Calculated properties

Calculations on K$_2$TlRh$_3$F$_{12}$ (R$\bar{3}$m) with r2SCAN meta-GGA yield a nearest neighbours (Rh–F) of 1.96 Å, a nearest neighbours (K–F) of 2.58 Å and a nearest neighbours (Tl–F) of 2.75 Å.
With r2SCAN meta-GGA, we obtain for Hf$_2$Ag$_3$In$_2$ (C2/m) a plasma frequency of 3.54 eV, a rms Fermi velocity of 4.11 ×10⁵ m/s, a resistivity times mean free path of 17.9 ×10⁻¹⁶ Ω m², a lowest plasma frequency of 3.20 eV, a highest plasma frequency of 3.79 eV and a resistivity times mean free path along best axis of 14.9 ×10⁻¹⁶ Ω m².
With PBEsol, with HSE06's band energies, we obtain for ordered MgSn$_{0.5}$Si$_{0.5}$P$_2$ (I$\bar{4}$) a weighted electron mobility, the mobility times the density-of-states mass to the power 3/2 of 100 cm²/(V s) and an electron mobility along c of 200 cm²/(V s).
Calculations on KGe$_2$V$_3$O$_9$ (P6$_3$/mmc) with r²SCAN+U yield a rms displacement along one axis at 298 K (K) of 0.163 Å, a rms displacement along one axis at 298 K (Ge) of 0.065 Å, a rms displacement along one axis at 298 K (V) of 0.072 Å and a rms displacement along one axis at 298 K (O) of 0.104 Å.
With DFT-LDA, we obtain for RbCa$_2$Cl$_5$ (Immm) ([010], [100] shear strain component = +2.4%) a lowest optical phonon at the zone centre (negative if imaginary) of 52.35 cm⁻¹.
Calculations on CaRhPN (P4/nmm) with r2SCAN meta-GGA yield a mean Bader charge (Ca) of 1.52 e, a mean Bader charge (Rh) of -0.29 e, a mean Bader charge (P) of 0.83 e and a mean Bader charge (N) of -2.05 e.
Calculations on a missing arsenic atom in BaCaMgAsP (Cmc2$_1$) with r²SCAN+rVV10 with HSE06 band edges (remark: further charges may be stable) yield an emission width at 300 K (electron capture at charge +2) of 0.29 eV.
With r2SCAN meta-GGA, we obtain for Ba$_2$CuTaO$_6$ (Fm$\bar{3}$m) (600 K) a cubic forces at classical thermal displacements percent of harmonic of 24, a four phonon percent of heat carrying phonons scattering of 10 and a tunnelling percent of conductivity of 11.
Calculations on AgCuZnSnSe4 (I-4) with r²SCAN+rVV10 yield a theoretical band gap of 0.11 eV. When AgCuZnSnSe4 (alloy, I-4) is measured, the band gap is 1.12 eV (film).
With r2SCAN meta-GGA, we obtain for Nb2Co3Ir3 (Pmmm) a formation energy of -0.35 eV/atom.
With SCAN, we obtain for C14 Laves phase TiCr$_2$ an elastic constant C33 of 317 GPa, an elastic constant C44 of 55.3 GPa and an elastic constant C66 of 91.6 GPa.
Calculations on the (110) surface of TaPt (P4/mmm) (13.8 Å film) with DFT-LDA yield a work function of 4.41 eV.